Crystal & Space group & System & Functional & Volume [Å³/atom] & measured \\
\hline
Rh5Cu & P4/mmm & at 4 GPa & SG4 & 13 & - \\
spinel nickel orthogermanate & - & ε_biax = +2% in the (001) plane & r²SCAN+rVV10 & 10 & - \\
Pb5 Sn1 Te6 & #12 & ε_biax = +2.25% in the (100) plane & GFN1-xTB (tight binding) & 30 & - \\
Hg2 Mg1 S1 Te2 & #119 & ε_biax = +0.5% in the (110) plane & DFT-HSE06 & 32 & - \\
Fe4 Sc1 Ti1 & #216 & - & SevenNet-0 (machine-learned potential) & 13 & - \\
ordered CuGa0.5Al0.5O2 & #82 & - & SevenNet-0 (machine-learned potential) & 12 & - \\
Fe11 Ge5 & #123 & - & DFT-r2SCAN & 13 & - \\
P6 Si7 Zn3 & #217 & - & LAK & 20 & - \\
Pt1 Se6 Ti1 Zr1 & #149 & - & vdW-DF2 & 27 & - \\
inverse spinel nickel gallium oxide & #74 & - & r²SCAN+U & 10 & - \\
Ba1 Pt1 Si3 & #107 & - & DFT-PBEsol & 19 & - \\
In2 Mo1 O5 & #63 & - & r²SCAN+U & 14 & - \\
C6 Ge5 W1 & #21 & P = 12 GPa & r²SCAN+SOC & 12 & - \\
Ga2 Mo4 Ti1 & #166 & - & DFT-r2SCAN & 17 & - \\
BGSe & #7 & - & r²SCAN+rVV10 & 26 & volume 26.01 Å³/atom (93 K, diffraction) \\
S5 Se3 Sn3 Ta1 & #6 & - & rVV10 & 25 & - \\
Cu9 Rh1 Sn2 & #71 & - & AM05 & 13 & - \\
InSbS4 & P2/m & -1% uniaxial strain along [010] & r²SCAN+D3(BJ) & 23 & - \\
Nb1 Ni2 Pt2 & #15 & - & DFT-r2SCAN & 14 & - \\
Ge3S3SeTe2 & P31m & - & HSE06+D3(BJ) & 22 & - \\
Sr3BiO6 & R-3 & +0.5% uniaxial strain along [0001] & DFT-r2SCAN & 17 & - \\
cesium hexafluororhenate(IV) & #164 & ε_biax = +1.5% in the (0001) plane & DFT-r2SCAN & 19 & - \\
O2 Pt1 Rb4 & #166 & - & r²SCAN+rVV10 & 24 & - \\
Ce1 Sn3 & #221 & - & DFT-r2SCAN & 27 & volume 26.14 Å³/atom (diffraction) \\